At the r²SCANh level, Lu12NbSb3O28 in C2/m shows an atomic volume of 13 Å3/atom.
At the r2SCAN level, tetragonal RuGa$_3$ in P4$_2$/mnm shows an atomic volume of 18 Å3/atom. Measurements on it find a volume of 17.56 Å³/atom (diffraction).
According to r2SCAN, monoclinic Fe$_2$Cu$_4$SeS$_3$ in Cm has an atomic volume of 14 Å3/atom.
According to PET-OMat-S (machine-learned potential), tetragonal Cu$_8$Ga in I4/mmm (under uniaxial strain of +1% in the [001] direction) has an atomic volume of 12 Å3/atom.
At the SevenNet-l3i5+D3(BJ) (machine-learned potential) level, Sr2ScO3Cl in P4/nmm (-3% uniaxial strain along [110]) shows an atomic volume of 17 Å3/atom.
At the r2SCAN level, Na2PtIr2Se6 in C2/m shows an atomic volume of 23 Å3/atom.
At the r²SCAN+rVV10 level, monoclinic Sr$_2$SbO$_2$Te$_2$ in C2/m shows an atomic volume of 25 Å3/atom.
According to r2SCAN, monoclinic Na$_3$ErV$_2$O$_8$ in P2$_1$/c has an atomic volume of 14 Å3/atom.